crystal & space group & case & theory & volume per atom [A^3/atom] & measured \\
\hline
Ag8Sn & I4/mmm & - & DFT-r2SCAN & 18.0 & - \\
KYMgTe3 & Cmcm, No. 63 & - & r2SCAN+rVV10 & 33.9 & - \\
Li2Ni3As & R-3m, No. 166 & - & PET-OMat-S (machine-learned potential) & 12.9 & - \\
BaSbO3 & C2/m, No. 12 & - & DFT-r2SCAN & 15.3 & - \\
Sc2NSe & R-3m, No. 166 & - & DFT-r2SCAN & 15.4 & - \\
GaAlO3 & R-3, No. 148 & - & DFT-r2SCAN & 9.1 & - \\
LiCu3H4 & Pnma, No. 62 & - & DFT-HSE06 & 8.8 & - \\
NaWF6 & C2/m, No. 12 & - & r2SCAN+U & 16.9 & - \\
SrCa2In2N4 & C2/m, No. 12 & - & DFT-r2SCAN & 17.1 & - \\
Ba2AtBrF2 & P4mm, No. 99 & - & r2SCAN+rVV10 & 28.1 & - \\
LaNiPtAl2 & P4/nmm, No. 129 & - & DFT-r2SCAN & 18.6 & - \\
Na2Ag2PuTe4 & C2/m & - & r2SCAN+rVV10 & 28.2 & - \\
LaMg3Rh & P21/m & - & DFT-r2SCAN & 23.3 & - \\
Mg3Au2Al5 & P-1, No. 2 & - & DFT-r2SCAN & 18.4 & - \\
CdI2-type magnesium iodide & - & - & LAK & 36.1 & volume 34.18 Å³/atom (150 K, diffraction) \\
chalcopyrite magnesium germanium phosphide & - & - & PET-OMat-S (machine-learned potential) & 22.6 & - \\
Ta5VC6 & C2/m, No. 12 & - & DFT-r2SCAN & 10.9 & - \\
NbMo2C2 & R-3m, No. 166 & - & OFR2 & 11.9 & - \\
BeZn3Te4 & Pm & - & DFT-PBEsol & 26.4 & - \\
Cr8Ni & I4/mmm, No. 139 & - & DFT-PBEsol & 11.1 & - \\
PbGe3O8 & Cmmm & - & DFT-PBEsol & 10.5 & - \\
Ag2TeI6 & R-3, No. 148 & - & r2SCAN+D3(BJ) & 35.7 & - \\
Sr6Bi3O & Cmc2_1, No. 36 & - & r2SCAN+rVV10 & 39.1 & - \\
SnSc2Se2Te2 & C2, No. 5 & C2 order & DFT-r2SCAN & 28.5 & - \\
Ni2Cu3Bi3 & P3, No. 143 & - & r2SCAN+rVV10 & 19.9 & - \\
Na2CrF8 & C2/m, No. 12 & - & DFT-r2SCAN & 13.1 & - \\
Mo3Cd & Pm-3n, No. 223 & - & DFT-r2SCAN & 16.3 & - \\
PtIn5 & I4/mcm, No. 140 & no spin & r2SCAN+rVV10 & 22.7 & - \\
W2VC2Si & Amm2, No. 38 & - & DFT-PBEsol & 11.7 & - \\
CoGe2Al6 & P-62m, No. 189 & - & SevenNet-0 (machine-learned potential) & 16.7 & - \\
C14H4Cl6N4 & P-1 & - & r2SCAN+D3(BJ)-ATM+SOC & 13.8 & - \\
VZn & Cmme, No. 67 & no spin & DFT-r2SCAN & 13.5 & - \\